Simulation summary

formula & symmetry & case & theory & remark & result & experimental value \\
\hline
defect stannite ZnGa2Se4 & I-42m & - & r²SCAN & - & pressure coefficient of the band gap dE_g/dP 59.6 meV/GPa; computed V(dE_g/dV) -2.74 eV; computed volume deformation potential of the minimum direct band gap -2.74 eV; inverse volume compressibility 46.0 GPa & bulk modulus 47 GPa (defect stannite, powder, 300 K, high-pressure X-ray diffraction) \\
Lu2Pt2Al & Immm, No. 71 & - & WC & - & density of electronic states g(E) within roughly 0.2 eV on either side of the Fermi level 0.628 states/eV per atom & - \\
rhombohedral arsenic tritelluride & - & As-site vacancy (V_As) & r2SCAN+rVV10 with HSE06 band edges & - & ε(3-/+) − E_v 0.12 eV; E_c − ε(3-/+) 0.40 eV & - \\
NdEr3S6 & P2_1/m, No. 11 & H at an interstitial site (H_i) & HSE06 & 4f levels left out & ε(-/+) − E_v 1.42 eV; E_c − ε(-/+) 0.38 eV & - \\
KLi2As & R3m, No. 160 & - & SCAN & doubtful & orientationally averaged effective hole mass (harmonic average) 0.540 m₀ & - \\
HgMnSeTe & P3m1 & - & LDA & not the ground state & computed electronic band gap 0.00 eV & - \\
ZrPt3S3Se5 & Pm, No. 6 & - & rVV10 & - & lowest q = 0 optical phonon frequency ν_opt (minus sign if imaginary) 24.38 cm-1 & - \\
LaCo3Cr4O12 & Im-3, No. 204 & temp. 600 K & r2SCAN+U & - & cubic-to-harmonic force ratio in percent at classical thermal displacements 19; Γ_4ph as a percentage of Γ_total for heat-carrying phonons 6; percentage of κ_lat carried by phonon coherences 11 & - \\
YCu3S3 & R-3 & - & r²SCAN & - & convex hull distance ΔE_hull 0.0 meV/atom; atomisation energy per atom 4.54 eV per atom; ρ 5.10 g/cm3 & YCu3S3 (trigonal, P-3): density 4.7 g/cm³ (pycnometric) \\
Ca3NiP2 & Pnma, No. 62 & - & r²SCAN & - & Bader volume averaged over Ca sites 14.6 Å^3; Bader volume averaged over Ni sites 18.6 Å^3; Bader volume averaged over P sites 33.1 Å^3 & - \\
FeIr3Al4 & P4/mmm, No. 123 & - & r²SCAN & - & heat of formation -0.84 eV per atom & - \\
VRh6Pt5 & Cmmm, No. 65 & - & r²SCAN & - & shortest Rh–Pt bond length 2.61 Å; shortest V–Rh bond length 2.66 Å; smallest platinum–platinum separation d_min 2.71 Å & - \\
AsTe2 & Pnma & - & r2SCAN+rVV10 & - & DOS at the Fermi level 0.31 per eV per atom & - \\
hexagonal Pd2Si (10-10) contact to orthorhombic Ag2GeS3 (100) & - & - & r2SCAN+rVV10 with HSE06 band edges & this method failed a lab check: a barrier's change between two metals on one substrate & Φ_Bn 0.529 eV; Φ_Bp 1.09 eV & - \\
K2PtCl4 & P4/mmm & - & r2SCAN+rVV10 & - & elastic constant C11 37.2 GPa; elastic constant C12 7.4 GPa; elastic constant C13 10.1 GPa; elastic constant C33 28.4 GPa; elastic constant C44 10.0 GPa; elastic constant C66 7.7 GPa & - \\
Ga3Cl7 (trigallium heptachloride) & Pna2_1, No. 33 & - & r2SCAN+rVV10 & - & shortest Ga–Cl bond length 2.14 Å & - \\
K2Pt(CN)4Br2 & P2_1/c, No. 14 & - & HSE06 & - & computed minimum direct band gap 3.19 eV; computed E_g (with SOC) 3.15 eV; computed lowest direct bandgap including spin-orbit interaction 3.15 eV & - \\
Li3FeHP2O8 & P-1 & - & r2SCAN+U & - & heat of formation -2.32 eV per atom & - \\
CeCdAsN & P4/nmm & - & r²SCAN & - & valence-band hole effective mass within the ab plane 0.33 m₀; hole effective mass along the c axis 0.67 m₀ & - \\
YbZn2(PO4)2 & P-1 & - & r²SCAN & - & heat of formation -2.46 eV per atom & - \\
B2CS & I-42d, No. 122 & - & r²SCAN & - & lowest q = 0 optical phonon frequency ν_opt (minus sign if imaginary) 403.5 cm-1; mean κ_lat (T = 300 K) 134.4 W/m-K; in-plane (⊥ c) lattice thermal conductivity at 300 K 127.0 W/m-K; c-axis lattice thermal conductivity at 300 K 149.1 W/m-K; average lattice thermal conductivity of the isotopically pure crystal at 300 K 153.8 W/m-K & - \\
(010) Ca3Fe4V6O24 surface & P-1, No. 2 & top layer O, then FeO2 & r2SCAN+U & - & local moment on the iron atoms nearest the surface 3.77 Bohr magnetons & - \\
LaCuSb2O7Cl & P4/mmm & at 6 GPa & HSE06 & - & net magnetic moment μ 0.08 Bohr magnetons per atom & - \\
(110) Rh5CoAl4 surface & P4/mmm, No. 123 & 6.3 Å thick film & PBEsol & - & specific surface energy 2.20 J/m² & - \\